Within r²SCAN+U, Fe2WO6 [P4_2/mnm] is found to have a net magnetization of 0.00 μ_B/atom. CrVMo2O6 [R3] (at 300 K) was studied in r²SCAN+U, where its a-axis lattice thermal conductivity equals 25 W/(m K), its LTC along the b-axis equals 25 W/(m K) and its lattice part of the thermal conductivity along c equals 27 W/(m K). Within HSE12s, the (100) facet of Na2BaSiSe4 [I-42m] (7.4 Å film) is found to have a calculated bandgap of 3.17 eV. Within DFT-r2SCAN, Mg4Pd2Pt [R-3m] is found to have a ΔHf of -0.65 eV atom⁻¹. Y2RuAg [Fm-3m] was studied in DFT-r2SCAN, where its Y 4d orbital occupancy per atom equals 2.1, its barycentre of the filled part of the Y 4d band referenced to the Fermi energy equals -1.99 eV, its Ru 4d orbital occupancy per atom equals 7.6, its barycentre of the filled part of the Ru 4d band referenced to the Fermi energy equals -1.65 eV, its Ag 4d orbital occupancy per atom equals 9.7 and its barycentre of the filled part of the Ag 4d band referenced to the Fermi energy equals -5.51 eV. GaN was studied in PET-OMAD-S (machine-learned potential), where its average volume per atom equals 11.4 Å^3/atom. In experiments on it, the volume is 11.52 Å³/atom (diffraction). LiPF6 [Fm-3m] was studied in vdW-DF3-opt1, where its average volume per atom equals 12.0 Å^3/atom. The (01-12) facet of 51R-SiC (terminated by half a layer of Si2C2, with Si2C2 and Si3C3 beneath, from the bulk band edges) was studied in DFT-r2SCAN, where its surface ionization energy equals 5.81 eV. When SiC (phase not stated) is measured, the surface ionisation energy is 6.5 eV (approximate value). Within r²SCAN with spin–orbit coupling, Ca2Mn3CuGe4 [P-4m2] is found to have a MAE/V of 0.17 MJ/m³, an anisotropy energy E_ani of 0.066 meV per magnetic atom, an anisotropy field of 1.7 T, a hardness parameter κ of 1.85, a theoretical maximum energy product of 12 kJ/m³ and a spin magnetization μ₀M of 0.25 T. Within HISS, wurtzite MgO [P63mc] is found to have a calculated bandgap of 6.23 eV. When MgO (rocksalt, Fm-3m) is measured, the band gap is 7.5 eV (approximate value). Within DFT-r2SCAN, Ti5Al [P-62m] is found to have an orbital-resolved DOS at EF for Ti 3d (eV⁻¹ per Ti atom) of 0.79 and an orbital-resolved DOS at EF for Al 3p (eV⁻¹ per Al atom) of 0.13. Within DFT-r2SCAN, Au3Zn/GaP (100) is found to have a specific interfacial energy of 0.62 J m-2.